Task: estimate the r2SCAN with HSE06 band edges result for Cl on O's site in Ba(NO3)Cl (space group Pnma) (site 8d at 0.07 0.55 0.35) (remark: further charges may be stable).
Answer: ZPL energy for hole capture by the -1 charge state 2.60 eV, average vibrational quantum for hole capture by a center of charge -1 56 meV and ΔEb (classical, nonradiative hole capture, q = -1) 0.20 eV

Task: estimate the r2SCAN result for La2Au4InGe3 (space group P-4m2, no. 115).
Answer: N(EF) including spin-orbit coupling 0.37 per eV per atom

Task: estimate the r2SCAN+U result for LiMgNiMoO4 (space group I-4m2, no. 119).
Answer: mass density 5.40 g/cc and energy above the lowest-energy combination of other phases 47 meV atom⁻¹

Task: estimate the r2SCAN + SOC result for holes in MgSiP2 (magnesium silicon phosphide) (space group Pna21, no. 33).
Answer: thermoelectric power at 900 K and a carrier density of 1e+18 cm⁻³ 705 μV K⁻¹, thermoelectric power at 900 K and a carrier density of 1e+19 cm⁻³ 507 μV K⁻¹, thermoelectric power at 900 K and a carrier density of 1e+20 cm⁻³ 318 μV K⁻¹ and thermoelectric power at 900 K and a carrier density of 1e+21 cm⁻³ 167 μV K⁻¹

Task: estimate the r2SCAN result for BiTa2O6F (space group Imma, no. 74).
Answer: B/G 1.61, longitudinal sound velocity vL 5.76 km/s, speed of sound (transverse waves) 3.36 km/s, Debye sound velocity vD 3.73 km/s, ΘD 457 K and minimum lattice thermal conductivity κ_min 1.2 W m⁻¹ K⁻¹

Task: estimate the WC result for PdAuSn2 (space group P-3m1, no. 164) (at a pressure of 2 GPa).
Answer: mean density of states in a window of roughly ±0.2 eV centred on EF 0.349 states/eV per atom and average electron speed at the Fermi level 9.451 10⁵ m/s

Q: What does r2SCANh give for Rb2ZrF6 (rubidium hexafluorozirconate) (space group P-3m1, no. 164)?
A: The a-axis length is 6.122 Å and the unit cell dimension c is 4.760 Å.
Experimentally, it has a = 6.16, c = 4.82 Å (diffraction).

Q: What does r2SCAN give for Ti4CuInN2 (space group P-6m2, no. 187)?
A: The 5p-projected electron count per In site in the occupied bands is 2.3, the band center ε_5p − EF of occupied In states is -3.32 eV, the 2p-projected electron count per N site in the occupied bands is 4.1 and the band center ε_2p − EF of occupied N states is -5.56 eV.

Task: estimate the r2SCAN+U and HSE06 result for CoGaCrO4 (space group P4122).
Answer: static dielectric constant κ 10.1

Task: estimate the AM05 result for Sr substituting for Ba (site 2 of 2) in Ba3Cu4P4 (space group P-3m1) (1 in 9) (remark: doubtful: it includes the strain energy of another functional's geometry).
Answer: energy of substitution -0.15 eV

Task: estimate the r2SCAN+U+rVV10 result for Fe(AsF3)2(AsF6)2 (space group P21/c, no. 14).
Answer: electron effective mass m* 5.10 m_0

Q: What does r2SCAN + SOC give for La2BiCuS5 (space group Pnma, no. 62) (remark: The undoped crystal's own electrons and holes change the coefficient by 10 μV/K or more up to 10¹⁸ per cm³ at 900 K, and the second set's often at heavier doping and lower temperature too. Those values hang on the gap, and on giving electrons and holes the same relaxation time. r2SCAN usually makes a gap too narrow. HSE06 gives these bands a gap of 1.56 eV)?
A: The intrinsic σ/τ at 600 K is 0.00011 ×10¹⁸ per Ω m s and the intrinsic σ/τ at 900 K is 0.0071 ×10¹⁸ per Ω m s.

Q: What does r2SCAN+rVV10 give for KIBr (space group C2/m, no. 12)?
A: The 3p-projected electron count per K site in the occupied bands is 6.0, the mean energy of the filled potassium 3p states measured from the valence band edge is -12.41 eV, the 5p-projected electron count per I site in the occupied bands is 5.1, the mean energy of the filled iodine 5p states measured from the valence band edge is -1.62 eV, the 4p-projected electron count per Br site in the occupied bands is 5.7 and the mean energy of the filled bromine 4p states measured from the valence band edge is -1.42 eV.

Q: What does r2SCAN give for InGa2AlSb4 (space group P-42m, no. 111)?
A: The electron effective mass m* is 0.04 m_0.

Task: estimate the r2SCAN+rVV10 result for Cs2GdScS4 (space group P-3m1).
Answer: DOS effective mass md* of the conduction band 1.3 m_0, effective conduction band density of states (300 K) 3.8e+19 per cm³, separation between the lowest conduction band and the next one of the same spin 0.01 eV, hole effective mass 2.0 m_0, m*_DOS,h 5.4 m_0 and valence-band effective DOS at 300 K 3.2e+20 per cm³

Q: What does r2SCAN+rVV10 give for RbGeTe3 (space group P-1, no. 2)?
A: The hull distance is 8 meV atom⁻¹, the atomization energy per atom is 2.97 eV/atom, the mass density is 4.85 g/cc and the SOC-corrected formation energy is -0.485 eV/atom.

Q: What does r2SCAN give for CaNi3AgB (space group P6/mmm, no. 191)?
A: The average Ca Bader charge is 1.37 e, the average Ni Bader charge is -0.22 e, the average Ag Bader charge is -0.42 e and the average B Bader charge is -0.29 e.

Q: What does r2SCAN give for HfTaN2 (space group Pbcm, no. 57)?
A: The wavelength of the reflectance dip is 610 nm and the reflectivity at the bottom of the spectral dip is 29 %.

Q: What does optB88-vdW give for bixbyite lanthanum oxide?
A: The theoretical minimum direct band gap is 3.59 eV.
In experiments on La2O3 (C-form, Ia-3), the optical gap is 5.6 eV (film, onset of strong absorption, UV absorption edge).

Task: estimate the r2SCAN+rVV10 with HSE06 band edges result for N on Te's site in ZnIn2TeSe3 (space group P1) (in the growth that favours it most) (remark: further charges may be stable).
Answer: formation energy at the VBM for charge state 0 3.16 eV and formation energy at the VBM for charge state -1 3.70 eV

Task: estimate the r2SCAN result for Mg2NiGa6 (space group C2/m).
Answer: product of resistivity and electron mean free path along the least favourable axis 13.6 ×10⁻¹⁶ Ω m²

Task: estimate the PBEsol result for CoAg3C6P6 (space group P-31m) (remark: doubtful).
Answer: electron effective mass m* 0.97 m_0

Task: estimate the r2SCAN + SOC result for electrons in La3Cu3Sb4 (space group I-43d, no. 220) (remark: The undoped crystal's own electrons and holes change the coefficient by 10 μV/K or more up to 10¹⁹ per cm³ at 600 K and up to 10¹⁹ at 900 K, and the second set's often at heavier doping and lower temperature too. Those values hang on the gap, and on giving electrons and holes the same relaxation time. r2SCAN usually makes a gap too narrow. HSE06 gives these bands a gap of 0.40 eV).
Answer: maximum S²σ/τ at 300 K 4.0 ×10¹⁰ W/(m K² s), maximum S²σ/τ at 600 K 11 ×10¹⁰ W/(m K² s) and maximum S²σ/τ at 900 K 19 ×10¹⁰ W/(m K² s)

Task: estimate the PBEsol result for a silicon-for-palladium substitution in L12 FePd3 (1 of 24 replaced).
Answer: energy of substitution -1.11 eV